Computed values

RbIn7 (R-3m); DFT-r2SCAN; shear modulus: 9 GPa; Young's modulus: 24 GPa
HfRhGa (P$\bar{6}$2m); DFT-r2SCAN; shear modulus: 46.1 GPa; Young's modulus: 126 GPa; Poisson ratio: 0.37; density: 11.8 g/cm³; hydrostatic bulk modulus: 150 GPa; universal anisotropy index: 4.6
Sr$_{2}$BiGaO$_{6}$ (P2$_{1}$/c); DFT-r2SCAN; shear modulus: 69.8 GPa; Young's modulus: 180 GPa; Poisson ratio: 0.29; density: 7.00 g/cm³; hydrostatic bulk modulus: 145 GPa; universal anisotropy index: 0.23
BiSb$_{3}$Te$_{6}$ (Cm); r2SCAN+rVV10; shear modulus: 19.5 GPa; Young's modulus: 48.3 GPa; Poisson ratio: 0.24; density: 6.66 g/cm³; hydrostatic bulk modulus: 28.1 GPa; universal anisotropy index: 1.7; vs measured: BiSb3Te6 (alloy, R-3m): Poisson's ratio 0.28 (ultrasonic pulse-echo); Bi0.5Sb1.5Te3 (alloy, R-3m): shear modulus 21.1 GPa (initial sample before powdering, 4 mass% excess Te, ultrasonic), Young's modulus 54.5 GPa (initial sample before powdering, 4 mass% excess Te, ultrasonic), bulk modulus 43.7 GPa (initial sample before powdering, 4 mass% excess Te, ultrasonic)
Y2O2Te (I4/mmm); DFT-r2SCAN; shear modulus: 42.5 GPa; Young's modulus: 109 GPa; Poisson ratio: 0.29; density: 5.84 g/cm³; hydrostatic bulk modulus: 84.3 GPa; universal anisotropy index: 1.8
ZrCuSiAs-type LaZnAsO; DFT-r2SCAN; shear modulus: 41.8 GPa; Young's modulus: 106 GPa; Poisson ratio: 0.27; density: 6.43 g/cm³; hydrostatic bulk modulus: 73.2 GPa; universal anisotropy index: 0.48
Y$_{3}$IrPt$_{2}$In$_{2}$Sn (Amm2); DFT-r2SCAN; shear modulus: 41.8 GPa; Young's modulus: 112 GPa; Poisson ratio: 0.34; density: 10.3 g/cm³; hydrostatic bulk modulus: 114 GPa; universal anisotropy index: 0.55
Ba$_{3}$Si$_{4}$P$_{6}$ (P2$_{1}$/m); DFT-r2SCAN; shear modulus: 34 GPa; Young's modulus: 86 GPa
Y5Ge2Sb2 (Cmce); r2SCAN+rVV10; shear modulus: 38.3 GPa; Young's modulus: 96.9 GPa; Poisson ratio: 0.27; density: 5.86 g/cm³; hydrostatic bulk modulus: 68.4 GPa; universal anisotropy index: 0.84
plutonium(III) oxysulfide (P$\bar{3}$m1); DFT-r2SCAN; shear modulus: 52.2 GPa; Young's modulus: 134 GPa; Poisson ratio: 0.29; density: 10.2 g/cm³; hydrostatic bulk modulus: 104 GPa; universal anisotropy index: 0.36; vs measured: density 9.95 g/cm³ (X-ray)
C$_{6}$H$_{10}$N$_{8}$O$_{12}$Sr (C2/c); r2SCAN+rVV10; shear modulus: 11.3 GPa; Young's modulus: 30.2 GPa; Poisson ratio: 0.33; density: 2.19 g/cm³; hydrostatic bulk modulus: 27.0 GPa; universal anisotropy index: 2.8
metanatrolite (Na$_{2}$Al$_{2}$Si$_{3}$O$_{10}$) (C2); DFT-r2SCAN; shear modulus: 32.3 GPa; Young's modulus: 77.9 GPa; Poisson ratio: 0.21; density: 2.69 g/cm³; hydrostatic bulk modulus: 43.4 GPa; universal anisotropy index: 0.57
TiPtSi (Pnma); DFT-r2SCAN; shear modulus: 105 GPa; Young's modulus: 268 GPa
Ta$_{4}$NiGe (I422); DFT-r2SCAN; shear modulus: 124 GPa; Young's modulus: 314 GPa; Poisson ratio: 0.27; density: 14.7 g/cm³; hydrostatic bulk modulus: 226 GPa; universal anisotropy index: 0.06
TaVAl (Amm2); DFT-r2SCAN; shear modulus: 92.3 GPa; Young's modulus: 235 GPa; Poisson ratio: 0.27; density: 9.33 g/cm³; hydrostatic bulk modulus: 174 GPa; universal anisotropy index: 0.11
Ca$_{6}$MnN$_{5}$ (P6$_{3}$/mcm); DFT-r2SCAN; shear modulus: 42.1 GPa; Young's modulus: 108 GPa; Poisson ratio: 0.28; density: 2.98 g/cm³; hydrostatic bulk modulus: 83.8 GPa; universal anisotropy index: 0.37
Co$_{4}$NiGa$_{5}$ (P4/mmm); DFT-r2SCAN; shear modulus: 83.6 GPa; Young's modulus: 217 GPa; Poisson ratio: 0.30; density: 9.09 g/cm³; hydrostatic bulk modulus: 181 GPa; universal anisotropy index: 0.83
NdRuGe (P4/nmm); DFT-r2SCAN; shear modulus: 44.5 GPa; Young's modulus: 114 GPa; Poisson ratio: 0.28; density: 8.31 g/cm³; hydrostatic bulk modulus: 85.6 GPa; universal anisotropy index: 1.2
barium thiosilicate (Pnma); DFT-r2SCAN; shear modulus: 16 GPa; Young's modulus: 43 GPa
BaV$_{6}$O$_{16}$ (P$\bar{1}$); r2SCAN+U; shear modulus: 21 GPa; Young's modulus: 54 GPa
Ta4Nb2Mo (P-1); DFT-r2SCAN; shear modulus: 53.3 GPa; Young's modulus: 147 GPa; Poisson ratio: 0.38; density: 13.5 g/cm³; hydrostatic bulk modulus: 202 GPa; universal anisotropy index: 0.19
YPt$_{5}$Al (P4/mmm); DFT-r2SCAN; shear modulus: 68.8 GPa; Young's modulus: 183 GPa; Poisson ratio: 0.33; density: 15.4 g/cm³; hydrostatic bulk modulus: 182 GPa; universal anisotropy index: 0.38
C$_{6}$H$_{14}$Cl$_{6}$N$_{2}$Pt (R$\bar{3}$m); r2SCAN+rVV10; shear modulus: 8.9 GPa; Young's modulus: 23.3 GPa; Poisson ratio: 0.32; density: 2.74 g/cm³; hydrostatic bulk modulus: 20.7 GPa; universal anisotropy index: 3.1
rhombohedral ErCo₁₂B₆ (erbium cobalt boride) (R-3m, #166); DFT-r2SCAN; shear modulus: 116 GPa; Young's modulus: 295 GPa; Poisson ratio: 0.27; density: 8.46 g/cm³; hydrostatic bulk modulus: 218 GPa; universal anisotropy index: 0.29
LaAuSi2 (Cmcm); DFT-r2SCAN; shear modulus: 53.3 GPa; Young's modulus: 136 GPa; Poisson ratio: 0.28; density: 7.97 g/cm³; hydrostatic bulk modulus: 100 GPa; universal anisotropy index: 0.22
La$_{3}$Au$_{2}$In$_{4}$ (C2/m); DFT-r2SCAN; shear modulus: 35.0 GPa; Young's modulus: 89.2 GPa; Poisson ratio: 0.28; density: 8.72 g/cm³; hydrostatic bulk modulus: 63.9 GPa; universal anisotropy index: 0.23
C14 NbMn$_{2}$; DFT-r2SCAN; shear modulus: 100 GPa; Young's modulus: 232 GPa
LiAlSnSiN$_{4}$ (I$\bar{4}$); DFT-r2SCAN; shear modulus: 96 GPa; Young's modulus: 242 GPa
C$_{22}$H$_{19}$NOSe (P1); r2SCAN+rVV10; shear modulus: 3.8 GPa; Young's modulus: 10.2 GPa; Poisson ratio: 0.35; density: 1.49 g/cm³; hydrostatic bulk modulus: 10.9 GPa; universal anisotropy index: 1.3
Ba$_{2}$Ag(PO$_{4}$)$_{2}$ (P2$_{1}$/c); DFT-r2SCAN; shear modulus: 23 GPa; Young's modulus: 59 GPa
Y$_{2}$MgIrO$_{6}$ (P2$_{1}$/c); DFT-r2SCAN; shear modulus: 74.5 GPa; Young's modulus: 197 GPa; Poisson ratio: 0.32; density: 7.12 g/cm³; hydrostatic bulk modulus: 179 GPa; universal anisotropy index: 0.46
ordered Sc$_{2}$Ga$_{2.5}$Al$_{0.5}$ (P4/m); DFT-r2SCAN; shear modulus: 59.9 GPa; Young's modulus: 147 GPa; Poisson ratio: 0.23; density: 4.98 g/cm³; hydrostatic bulk modulus: 89.6 GPa; universal anisotropy index: 0.31